DFT results

sodium zinc hafnium fluoride NaZnHf2F11 (space group C2/m); r2SCAN; minimum hafnium–fluorine bond distance d_min: 1.95 angstrom; minimum zinc–fluorine bond distance d_min: 2.02 angstrom; minimum sodium–fluorine bond distance d_min: 2.19 angstrom
AlAs4BGa2 (space group R3m), (11-20) face, slab thickness = 3.9 Å; r2SCAN; calculated E_gap: 1.93 eV
Ta-Ni-Pt compound Ta2Ni3Pt4 (space group C2/m); r2SCAN; minimum tantalum–nickel bond distance d_min: 2.58 angstrom; minimum nickel–platinum bond distance d_min: 2.62 angstrom
AuGeTe4, (100) thin film, roughly 10 angstroms thick, using the ordered phase's crystallographic axes, outermost tellurium atoms replaced by sulfur; optB88-vdW (remark: doubtful); density of states within about 0.2 eV of the Fermi energy: 0.436 states/eV per atom
gehlenite (Al2Ca2O7Si); r2SCAN (remark: signs depend on the cell's orientation); piezoelectric constant d14: 8.6 pC/N; piezoelectric constant d36: 0.6 pC/N
sodium copper chromium selenide NaCuCrSe3 (space group P2_1/m); r2SCAN; ħω_p: 1.99 eV; root mean square (RMS) electron velocity on the Fermi surface: 3.38 ×10⁵ m/s; ρ0λ product: 44.1 ×10⁻¹⁶ Ω m²; minimum unscreened plasma frequency: 0.38 eV; ħω_p (max): 2.98 eV; resistivity–mean free path product along the best axis: 19.2 ×10⁻¹⁶ Ω m²
In6P5Sb (space group P3m1); r2SCAN; lowest optical-branch frequency at the BZ center (negative for an imaginary mode): 27.72 cm-1; direction-averaged lattice contribution to the thermal conductivity at 300 K: 17.06 W m⁻¹ K⁻¹; κL perpendicular to c at 300 K: 20.51 W m⁻¹ K⁻¹; isotropic average of the lattice thermal conductivity tensor at 300 K in the absence of isotopic disorder: 17.14 W m⁻¹ K⁻¹
Hf-Zr-Nb-Zn compound HfZr2NbZn8 (space group R3m); r2SCAN; size of the Nb NMR quadrupolar coupling CQ: 33.4 MHz; position of the highest-frequency peak in the niobium NQR spectrum: 5.56 MHz
LaBiOSe2 (space group P4/nmm), holes; r2SCAN+SOC (remark: The undoped crystal's own electrons and holes change the coefficient by 10 μV/K or more up to 10¹⁹ per cm³ at 600 K and up to 10²⁰ at 900 K, and the second set's often at heavier doping and lower temperature too. Those values, of which some even have their sign reversed, hang on the gap, and on giving electrons and holes the same relaxation time. r2SCAN usually makes a gap too narrow. HSE06 gives these bands a gap of 0.44 eV); Seebeck coefficient at 900 K and a carrier concentration of 1e+18 cm⁻³: -116 uV/K; Seebeck coefficient at 900 K and a carrier concentration of 1e+19 cm⁻³: -43 uV/K; Seebeck coefficient at 900 K and a carrier concentration of 1e+20 cm⁻³: 222 uV/K; Seebeck coefficient at 900 K and a carrier concentration of 1e+21 cm⁻³: 128 uV/K
C32H28Cl4CuN6O2 (space group P-1); r2SCAN+rVV10; heat of formation: -0.07 eV atom⁻¹
Ag3TaF8 (space group I422); r2SCAN; calculated minimum vertical gap between the valence and conduction bands: 2.75 eV
BaBiClO2 (space group Cmcm); GW (G0W0@r2SCAN); calculated E_gap: 5.02 eV; vs lab value: band gap 3.71 eV (powder, UV-vis diffuse reflectance)
Y4N2Se2S (space group C2/m), at 600 K; r2SCAN; lattice thermal conductivity (kL): 3.1 W m⁻¹ K⁻¹; lattice thermal conductivity κl in the absence of isotopic disorder: 3.1 W m⁻¹ K⁻¹; lattice contribution to the thermal conductivity with 100 nm grains: 2.3 W m⁻¹ K⁻¹; phonon thermal diffusivity: 1.7 mm²/s; CV per unit volume: 1.79 MJ/(m³ K); specific-heat-weighted anharmonic phonon linewidth in percent of frequency: 2.5
Ca-Pd-Au compound Ca8Pd5Au (space group I-4); r2SCAN; number of electrons in occupied 4d states per Pd atom: 9.7; Pd 4d-band center vs. EF (occupied states): -2.86 eV; number of electrons in occupied 5d states per Au atom: 9.9; Au 5d-band center vs. EF (occupied states): -4.94 eV
half-Heusler NiSiTi; r2SCAN; E(VB) − E(VB−1): 0.00 eV
C2CaCsO6 (space group C2/c); r2SCAN; V/N: 15.8 Å3/atom
CaMnGe (space group P4/nmm); r2SCAN; F_vib including zero-point energy at 50 K: 30 meV per atom; F_vib including zero-point energy at 100 K: 27 meV per atom; F_vib including zero-point energy at 200 K: 9 meV per atom; F_vib including zero-point energy at 298 K: -21 meV per atom; F_vib including zero-point energy at 600 K: -153 meV per atom; F_vib including zero-point energy at 1000 K: -388 meV per atom
Y-Ru-Ga compound Y3Ru3Ga (space group Cmcm); r2SCAN; L* value: 79; color coordinate a*: 3; b* value: 1; chroma in the CIE L*a*b* colour space: 3
alpha-HNaO (space group Cmcm), holes in the valence band; HSE06+SOC; Seebeck coefficient at 900 K and a carrier concentration of 1e+18 cm⁻³: 874 uV/K; Seebeck coefficient at 900 K and a carrier concentration of 1e+19 cm⁻³: 676 uV/K; Seebeck coefficient at 900 K and a carrier concentration of 1e+20 cm⁻³: 478 uV/K; Seebeck coefficient at 900 K and a carrier concentration of 1e+21 cm⁻³: 283 uV/K
CN2Zn (space group R-3m), holes in the valence band; r2SCAN+SOC; maximum power factor divided by relaxation time at 300 K: 66 ×10¹⁰ W/(m K² s); maximum power factor divided by relaxation time at 600 K: 120 ×10¹⁰ W/(m K² s); maximum power factor divided by relaxation time at 900 K: 160 ×10¹⁰ W/(m K² s)
SrYCuTe3 (space group Cmcm), electrons; HSE06+SOC; Seebeck coefficient at 300 K and a carrier concentration of 1e+18 cm⁻³: -420 uV/K; Seebeck coefficient at 300 K and a carrier concentration of 1e+19 cm⁻³: -228 uV/K; Seebeck coefficient at 300 K and a carrier concentration of 1e+20 cm⁻³: -76 uV/K
cesium silver gold selenide CsAgAu2Se2 (space group C2/m), ε_biax = -0.8% in the (001) plane; HSE06; distance from silver to the furthest atom in its first coordination sphere: 2.532 angstrom; strain perpendicular to the (001) plane: 1.352 %
Na-Ra-Pb compound Na2RaPb4 (space group I4/mmm); r2SCAN; calculated E_gap: 0.00 eV
platinum gold fluoride PtAu2F6 (space group P2_1/c), holes in the valence band; HSE06+SOC; Seebeck coefficient at 600 K and a carrier concentration of 1e+18 cm⁻³: 764 uV/K; Seebeck coefficient at 600 K and a carrier concentration of 1e+19 cm⁻³: 566 uV/K; Seebeck coefficient at 600 K and a carrier concentration of 1e+20 cm⁻³: 368 uV/K; Seebeck coefficient at 600 K and a carrier concentration of 1e+21 cm⁻³: 177 uV/K